Computed values

Cu2Mn3O8 (space group C2/m, #12) was studied in r2SCAN+U, where its calculated VBM–CBM gap equals 0.2 eV.
Within r2SCAN, Zr2Ta (space group C2/m) is found to have a L* of 79, a color coordinate a* of 0.00, a colour coordinate b* of 3 and a CIELAB chroma of 3.
BaAgAl6 (space group P4/mmm, #123) was studied in r2SCAN, where its heat of formation equals -0.2 eV atom⁻¹.
BaMg3Pt2 (space group C2/m, #12) was studied in r2SCAN, where its heat of formation equals -0.7 eV atom⁻¹.
HgP2 (space group Pna21) (at 300 K) was studied in r2SCAN, where its median phonon group velocity (heat-carrying modes) equals 1.8 km/s.
Zr4V4Ni3Ru (space group Amm2) was studied in r2SCAN, where its shear modulus G equals 55 GPa and its modulus of elasticity in tension equals 147 GPa.
B2 SrO was studied in r2SCAN+U ΔSCF, scaled to measurement, where its estimated lowest 4f→5d absorption energy of Ce³⁺ equals 2.91 eV.
Sr2Fe2OS2Cl2 (space group I4/mmm, #139) (+2% [001] uniaxial strain) was studied in PBEsol+DMFT, where its calculated VBM–CBM gap equals 2.6 eV.
beta′-NbRu was studied in r2SCAN, where its lattice parameter a equals 3.048 Å, its lattice parameter c equals 3.398 Å, its density ρ equals 10.21 g/cm^3, its average nearest-neighbor distance ⟨d_NN⟩ equals 2.744 Å and its mean Ru–neighbor distance (14 nearest neighbors) equals 2.924 Å. Measurements on it find a = 3, c = 3.38 Å (diffraction).
Within r2SCAN+rVV10, Ba5Bi2Te2 (space group R-3m) is found to have a net magnetic moment μ of 0.0 μB per atom.
Zn replacing Mn in CuMn2S4 (space group I41/amd, #141) (substituted fraction x = 1/8) was studied in PBEsol+DMFT, where its maximum PM-phase persistent d-shell moment equals 3.407 Bohr magnetons and its largest instantaneous d-electron local moment equals 3.613 Bohr magnetons.
Li7I8 (space group C2/m, #12) was studied in G0W0 with spin-orbit coupling, where its calculated VBM–CBM gap equals 3.4 eV.
GdYH2I4 (space group P-6m2, #187) was studied in r2SCAN+rVV10, where its hull distance equals 0.0 meV per atom, its crystal binding energy relative to isolated atoms equals 3.78 eV atom⁻¹, its density ρ equals 5.85 g/cm^3 and its ΔE_f with SOC equals -1.378 eV atom⁻¹.
Ru (0001)/ZrO2 (−111) (baddeleyite structure) was studied in r2SCAN+rVV10 (remark: this method failed a lab check: a work of adhesion's change between two substrates), where its work of separation (WoS) equals 1.57 J m-2, its work of adhesion (lesser of the work of separation and twice the metal surface energy) equals 1.57 J m-2 and its equilibrium wetting angle θ_eq equals 121 °.
Within r2SCAN + SOC, holes in orthorhombic BaZn2As2 (remark: The undoped crystal's own electrons and holes change the coefficient by 10 μV/K or more up to 10¹⁸ per cm³ at 600 K and up to 10¹⁹ at 900 K, and the second set's often at heavier doping and lower temperature too. Those values, of which some even have their sign reversed, hang on the gap, and on giving electrons and holes the same relaxation time. r2SCAN usually makes a gap too narrow. HSE06 gives these bands a gap of 0.72 eV) is found to have a Seebeck coefficient α for a doping density of 1e+19/cm³ at 900 K of 308 μV/K, a Seebeck coefficient α for a doping density of 1e+20/cm³ at 900 K of 220 μV/K and a Seebeck coefficient α for a doping density of 1e+21/cm³ at 900 K of 82 μV/K.
Within r2SCAN+rVV10, LuInS2 (space group R-3m) is found to have a heat of formation of -1.6 eV atom⁻¹.
the BiInS3 (100) surface (space group P21/m, #11) was studied in r2SCAN+rVV10, where its γ_surf equals 0.3 J m-2.
K3Ti2Br9 (space group P21) was studied in HSE06, where its magnitude of the largest Ti magnetic moment within atomic spheres equals 0.83 Bohr magnetons.
Zr3Mn8In (space group P3m1) was studied in r2SCAN, where its Drude plasma frequency equals 1.16 eV, its rms electron group velocity at E_F equals 1.13 ×10⁵ m/s, its product of resistivity and mean free path equals 45.2 ×10⁻¹⁶ Ω m², its ħω_p,min equals 1.12 eV, its maximum plasma frequency equals 1.25 eV and its ρ_0λ along the best axis equals 39.6 ×10⁻¹⁶ Ω m².
Within HSE06 + SOC, holes in In3GaP4 (space group P-43m, #215) is found to have a maximum S²σ/τ at 300 K of 14 ×10¹⁰ W/(m K² s), a maximum S²σ/τ at 600 K of 42 ×10¹⁰ W/(m K² s) and a maximum S²σ/τ at 900 K of 76 ×10¹⁰ W/(m K² s).
Pd8Au (space group I4/mmm, #139) was studied in r2SCAN, where its reflectivity for light of wavelength 450 nm equals 64 %, its reflectivity for light of wavelength 550 nm equals 69 %, its reflectivity for light of wavelength 633 nm equals 71 % and its reflectivity for light of wavelength 650 nm equals 72 %.
Within r2SCAN, Ba3Pd4In4 (space group Immm, #71) is found to have a reflectivity for light of wavelength 450 nm of 53 %, a reflectivity for light of wavelength 550 nm of 44 %, a reflectivity for light of wavelength 633 nm of 53 % and a reflectivity for light of wavelength 650 nm of 54 %.
Ag2ZnGeTe4 (space group I-42m, #121) was studied in r2SCAN+rVV10, where its L* equals 61, its color coordinate a* equals 1, its colour coordinate b* equals -5 and its CIELAB chroma equals 6.
Within r2SCAN, SrCa3Hf4O12 (space group Pm, #6) is found to have an effective mass of electrons along the crystallographic b axis of 0.68 m0, an effective mass of electrons at an angle of 3° to [101] of 0.69 m0 and an effective mass of electrons at an angle of 5° to [10−1] of 2.0 m0.
Within HSE06, Ag2RhF8 (space group C2/m, #12) is found to have a calculated VBM–CBM gap of 1.8 eV.
Ta4CoAl (space group P4/mcc, #124) was studied in r2SCAN, where its L* equals 78, its color coordinate a* equals 4, its colour coordinate b* equals 1 and its CIELAB chroma equals 4.
Within r2SCAN, RbSr4(BO3)3 (space group Ama2, #40) is found to have a 11 component of the elastic stiffness tensor in Voigt notation of 169 GPa, a 12 component of the elastic stiffness tensor in Voigt notation of 47.8 GPa, a 13 component of the elastic stiffness tensor in Voigt notation of 48.1 GPa, a 22 component of the elastic stiffness tensor in Voigt notation of 124 GPa, a 23 component of the elastic stiffness tensor in Voigt notation of 58.4 GPa and a 33 component of the elastic stiffness tensor in Voigt notation of 165 GPa.
CrNbI6 (space group Cm, #8) was studied in r2SCAN+U+rVV10, where its Cr-site V_zz equals -3.72 ×10²¹ V/m², its asymmetry parameter η of the Cr EFG tensor equals 0.07, its abs(C_Q) for Cr equals 13.5 MHz, its position of the highest-frequency peak in the chromium NQR spectrum equals 6.76 MHz, its Nb-site V_zz equals -10.2 ×10²¹ V/m² and its asymmetry parameter η of the Nb EFG tensor equals 0.30.
amorphous Si63Al37 oxynitride with 10% N was studied in r2SCAN (remark: a learned potential made the glass), where its per-atom formation energy equals -2.751 eV atom⁻¹.
Ag7Au2 (space group P-31m) was studied in r2SCAN, where its average volume per atom equals 17 Å³ per atom.
Within r2SCAN, CuAg4Au4 (space group I4/mmm, #139) is found to have a shear modulus G of 28.8 GPa, a modulus of elasticity in tension of 80.4 GPa, a Poisson ratio (ν) of 0.40, a density ρ of 14.1 g/cm^3, a bulk modulus of 130 GPa and an elastic anisotropy (universal index) of 1.1.
Within r2SCAN, CsMoO2F3 (space group Imma, #74) is found to have an effective mass of electrons along the crystallographic b axis of 2.7 m0, an effective mass of electrons along the crystallographic a axis of 3.0 m0 and a conduction-band effective mass along c of 37 m0.